Computed values

tantalum nickel antimonide Ta3Ni7Sb2 (P-4m2) | DFT (r2SCAN) | volume: 15.5 Å³/atom
Sr4Sm4Ga3AlO16 (Cm) | rev-vdW-DF2 | volume: 12.8 Å³/atom
Au4Al (Cmmm) | PET-OMat-S (machine-learned potential) | volume: 18.5 Å³/atom; vs experimental value: Au4Al (P213): volume = 16.59 Å³/atom (diffraction)
magnesium mercury oxide MgHgO2 (R-3m), -1.2% uniaxial strain along [0001] | vdW-DF-C09 | volume: 13.4 Å³/atom
Ca3MgS4 (Cmmm) | DFT-PBEsol | volume: 21.2 Å³/atom
Ge7Si6C3 (R3m), at 6 GPa | MACE-MPA-0 (machine-learned potential) | volume: 16.8 Å³/atom
cesium rhodium hydride Cs3RhH6 (Fm-3m) | PET-MAD-S 1.6 (machine-learned potential) | volume: 18.7 Å³/atom
RuRh (Pmma) | HSEsol | volume: 13.0 Å³/atom
KAlSnO4 (I-4) | DFT-PBEsol | volume: 17.6 Å³/atom
wurtzite zinc telluride | MACE-MPA-0 (machine-learned potential) | volume: 29.9 Å³/atom; vs experimental value: volume = 27.59 Å³/atom (diffraction)
yttrium iridium selenide Y4IrSe3 (Cmmm) | PET-MAD-S 1.6 (machine-learned potential) | volume: 24.7 Å³/atom
NaSr2LaSe4 (P2/m), -1.5% biaxial strain in the (001) plane | vdW-DF | volume: 30.7 Å³/atom
CuPt-ordered Ga2PAs | DFT-PBEsol | volume: 21.4 Å³/atom
chalcopyrite GaAlP2 | r2SCAN+D4 | volume: 20.2 Å³/atom
Co-Mn-Fe compound Co4Mn3Fe (Im-3m) | DFT (r2SCAN) | volume: 11.5 Å³/atom
calcium nickel silicide CaNi3Si2 (P6/mmm), -1% biaxial strain in the (10-10) plane | PET-OMat-S (machine-learned potential) | volume: 13.9 Å³/atom
Ti-Pd-Cu compound TiPd7Cu4 (P-3m1) | DFT (r2SCAN) | volume: 13.9 Å³/atom
lithium iron tin oxide LiFeSn2O6 (R3) | DFT-PBEsol (remark: not the ground state) | volume: 11.2 Å³/atom
CuIn3As2Se2 (P-4m2) | DFT (r2SCAN) | volume: 26.6 Å³/atom
Ru-Pd-Pt compound RuPd2Pt9 (P4/mmm) | DFT (r2SCAN) | volume: 15.1 Å³/atom
Nb3MoN2 (P3m1) | DFT-PBEsol | volume: 13.1 Å³/atom
Ta-Nb-V compound TaNbV3 (Cm), at 3 GPa | DFT (r2SCAN) | volume: 15.0 Å³/atom
AlPaGeO6 (P-31c) | DFT (r2SCAN) | volume: 11.0 Å³/atom
ThMgAsN (P4/nmm) | HSEsol | volume: 19.5 Å³/atom
HfNbCS (P-6m2) | DFT-PBEsol | volume: 13.9 Å³/atom
Co-Al compound Co7Al (Fm-3m) | EAM (force field) | volume: 11.7 Å³/atom
KNi2TeSe (Cmcm) | DFT (r2SCAN) | volume: 22.0 Å³/atom
lead diselenide (Pnnm) | DFT (r2SCAN) | volume: 32.0 Å³/atom
K2ScInO4 (P2/m) | SevenNet-l3i5 (machine-learned potential) | volume: 14.6 Å³/atom
damiaoite (PtIn2) | DFT (r2SCAN) | volume: 21.9 Å³/atom; vs experimental value: volume = 21.48 Å³/atom (diffraction)
Ga3AlN4 (P-43m) | DFT (r2SCAN) | volume: 11.1 Å³/atom
Sr2Pt2In (Immm) | DFT (r2SCAN) | volume: 25.2 Å³/atom; vs experimental value: Sr2Pt2In (C2/c): volume = 24.86 Å³/atom (diffraction)